Calculated properties

* CsS2IO8 [C2/m]: HSE06 calculated electronic band gap 4.1 eV
* Zr2PtAl3 [P63/mmc]: r2SCAN per-atom electron population of the occupied Zr(4d) states 3.1, occupied Zr 4d band center relative to the Fermi level -1.67 eV, per-atom electron population of the occupied Pt(5d) states 8.9, occupied Pt 5d band center relative to the Fermi level -4.09 eV, per-atom electron population of the occupied Al(3p) states 2.3, occupied Al 3p band center relative to the Fermi level -3.41 eV
* ordered CdSe<sub>0.5</sub>S<sub>0.5</sub> [No. 115], hole-type charge carriers: r²SCAN + SOC largest ratio of power factor to scattering time at 300 K 10 ×10¹⁰ W/(m K² s), largest ratio of power factor to scattering time at 600 K 36 ×10¹⁰ W/(m K² s), largest ratio of power factor to scattering time at 900 K 67 ×10¹⁰ W/(m K² s)
* BaPt<sub>3</sub>GeSi [No. 63]: r2SCAN Ba 5d projected DOS at the Fermi level (states/eV per Ba atom) 0.27, Pt 5d projected DOS at the Fermi level (states/eV per Pt atom) 0.26, Ge 4s projected DOS at the Fermi level (states/eV per Ge atom) 0.052, Ge 4p projected DOS at the Fermi level (states/eV per Ge atom) 0.39, Si 3p projected DOS at the Fermi level (states/eV per Si atom) 0.34
* NiPd<sub>2</sub>Pt<sub>3</sub> [No. 15]: r2SCAN mean Bader effective charge Q<sub>B</sub> of Ni 0.51 e, mean Bader effective charge Q<sub>B</sub> of Pd 0.03 e, mean Bader effective charge Q<sub>B</sub> of Pt -0.19 e
* ordered PtTe<sub>0.5</sub>Se<sub>0.5</sub> [No. 160]: r²SCAN+rVV10 wavelength at the reflectance minimum 690 nm, reflectance at the dip minimum 49 %
* YOF (0001)/ZrN (100): r²SCAN+rVV10 (remark: carriers leaked into the film; this method missed its lab check) ion-clamped dielectric constant of the film perpendicular to its plane 3.11
* corundum-type Mg<sub>4</sub>Nb<sub>2</sub>O<sub>9</sub>: r2SCAN cell volume per atom 11 Å^3/atom [measured: volume 10.79 Å³/atom (diffraction)]
* IrPt5 [C2/m], at 16 GPa: HSE06 calculated electronic band gap 0.0 eV
* Ti<sub>5</sub>Al<sub>2</sub>C<sub>3</sub> MAX phase: r2SCAN vib. free energy (50 K) 69 meV/atom, vib. free energy (100 K) 69 meV/atom, vib. free energy (200 K) 62 meV/atom, vib. free energy (298 K) 48 meV/atom, vib. free energy (600 K) -29 meV/atom, vib. free energy (1000 K) -188 meV/atom
* SmTbO<sub>2</sub>Se [No. 156]: r2SCAN electron DOS mass m<sub>de</sub> 0.99 m_e, effective density of states for electrons at T = 300 K 2.5e+19 cm^-3, energy separation between the two lowest conduction bands 2.11 eV, hole effective mass m<sub>h</sub>* 0.81 m_e, valence-band density-of-states effective mass 1.9 m_e, effective density of states at the valence band edge at 300 K 6.8e+19 cm^-3
* Hf<sub>5</sub>TiFe<sub>6</sub> [No. 71]: r2SCAN mean atoms-in-molecules (AIM) basin volume for Hf 13.6 Å^3, mean atoms-in-molecules (AIM) basin volume for Ti 10.2 Å^3, mean atoms-in-molecules (AIM) basin volume for Fe 16.9 Å^3